Calculated properties

crystal & symmetry & case & method & remark & result & experimental value \\
\hline
GdFe4Ga2Al6 & Immm & transition: Curie & the spins' linear response (PBE+U, then linear spin waves) & - & width of the magnon spectrum calculated by linear response 602 meV & - \\
La₂(CN₂)NCl & Cmmm, No. 65 & - & DFT-r2SCAN & - & weighted surface energy of the Wulff shape 0.62 J/m²; percentage of total facet area from the dominant form in the equilibrium morphology 77 %; flatness of the minimum-surface-energy crystal shape 1.22; elongation of the equilibrium morphology 1.53; formation energy of a 5 nm nanoparticle -1.490 eV/atom & - \\
LiBaSF & P4/nmm, No. 129 & - & DFT-HSE06 & - & calculated band-gap energy 4.6 eV & - \\
RhIr₃S₆ & R3, No. 146 & - & DFT-r2SCAN & - & calculated direct band gap 1.24 eV & - \\
LiBeBO3 & P-1 & - & DFT-PBE & - & mass density 2.37 g/cm3; decomposition energy (negative if stable) 0 meV/atom; atomisation energy per atom 6.00 eV/atom & - \\
KLi6IrO6 & R-3m & - & DFT-r2SCAN & the magnetic order is undecided & largest atom-resolved magnetic moment 0.90 μ_B; saturation magnetic polarisation Js 0.17 T; energy advantage of parallel spin alignment over the best alternative arrangement 1 meV per magnetic atom & - \\
SnTe & R3m & - & PET-OMAD-S (machine-learned potential) & - & cell volume per atom 31 Å³ per atom & SnTe (Fm-3m): volume = 31.45 Å³/atom (diffraction) \\
InP & - & (10-10) film, about 10 Å thick, with Sb for the outermost P & DFT-PBE & doubtful & electronic DOS in a window of about ±0.2 eV centered on the Fermi energy 0.406 states/eV per atom & - \\